DFT results

Crystal & Symmetry & Theory & Result & observed \\
\hline
Mg$_3$O$_7$Ti$_2$ & C2/m & HSEsol & calculated direct band gap 4.46 eV; crystal density 3.79 g/cm^3 & - \\
Sb$_2$Se$_2$Te & Pm & HSE06 & calculated direct band gap 0.98 eV & - \\
Au$_2$K$_4$Pt & R$\bar{3}$m & HSE06 & calculated direct band gap 1.48 eV; crystal density 4.82 g/cm^3 & - \\
SnTe$_3$Tl$_4$ & I4/mcm & HSE06 & calculated direct band gap 0.23 eV & - \\
W(NH3)O3 & Cm & r2SCAN & calculated direct band gap 2.90 eV & - \\
KS$_3$ScZn & Cmcm & HSE06 & calculated direct band gap 3.25 eV & - \\
Cr$_2$F$_6$K & P2$_1$2$_1$2$_1$ & r2SCAN+U & calculated direct band gap 2.60 eV & - \\
HfIrLiSn & F$\bar{4}$3m & HSE06 & calculated direct band gap 2.88 eV & - \\
Na$_2$Sb$_2$Sn & I$\bar{4}$2d & HSE06 & calculated direct band gap 1.22 eV & - \\
BaCu2Se2 & I4/mmm & HSE06 & calculated direct band gap 1.22 eV & BaCu2Se2 (Pnma): band gap 1.63 eV (diffuse reflectance) \\
Na2Al4O7 & P-31m & HSE06 & calculated direct band gap 5.75 eV & - \\
Au$_2$K$_4$O & P$\bar{6}$2m & HSE06 & calculated direct band gap 1.66 eV & - \\
I$_7$K$_8$ & Fm$\bar{3}$m & HSE06 & calculated direct band gap 1.58 eV & - \\
TlC2O2 & C2/m & HSE06 & calculated direct band gap 2.88 eV & - \\
BaFe2O4 & C2 & r2SCAN+rVV10 & calculated direct band gap 2.52 eV & - \\
iodyl fluoride & Cc & HSE06 & calculated direct band gap 4.18 eV & - \\
K$_3$Mn$_2$O$_8$ & R$\bar{3}$m & HSE06 & calculated direct band gap 0.33 eV & - \\
CsFeO$_2$ & Pnma & r2SCAN+U & calculated direct band gap 3.69 eV & - \\
6H-perovskite Ba$_3$MgO$_9$Sb$_2$ & - & HSE06 & calculated direct band gap 4.82 eV & - \\
gallium tantalate & I4$_1$md & r2SCAN & calculated direct band gap 2.94 eV & - \\
ilmenite lithium niobate & - & HSE06 & calculated direct band gap 5.62 eV; crystal density 4.40 g/cm^3; energy relative to competing phases 24 meV atom⁻¹ & LiNbO3 (R3c): smallest direct gap 4.3 eV (single crystal, 298 K, direct transition), density 4.635 g/cm³ (single crystal, near-stoichiometric composition) \\
SrBeF4 & I41/a & r2SCAN0 & calculated direct band gap 11.46 eV; crystal density 3.96 g/cm^3; energy relative to competing phases 18 meV atom⁻¹ & - \\
AcBiOS$_2$ & C2/m & HSE06 & calculated direct band gap 1.47 eV & - \\
barium fluoride & P$\bar{6}$2m & r2SCAN & calculated direct band gap 7.09 eV & BaF2 (Fm-3m): smallest direct gap 11.0 eV (far-UV reflectance) \\
CaO$_3$Zn$_2$ & R3m & HSE06 & calculated direct band gap 3.10 eV; crystal density 4.71 g/cm^3; energy relative to competing phases 86 meV atom⁻¹ & - \\
Ag$_2$Br$_6$Ti & R3 & HSE06 & calculated direct band gap 1.83 eV & - \\
cesium metavanadate & Imma & HSE06 & calculated direct band gap 4.57 eV & - \\
NaNbO2 & P63/mmc & HSE06 & calculated direct band gap 2.41 eV & - \\
Al$_3$InSe$_4$ & R3m & HSE06 & calculated direct band gap 1.87 eV & - \\
rubidium iron molybdate & P$\bar{3}$m1 & r2SCAN & calculated direct band gap 2.17 eV & - \\
AlCuK$_2$Sb$_2$ & Ibam & HSE06 & calculated direct band gap 0.43 eV & - \\
InLuSe$_2$ & R$\bar{3}$m & HSE06 & calculated direct band gap 2.05 eV & - \\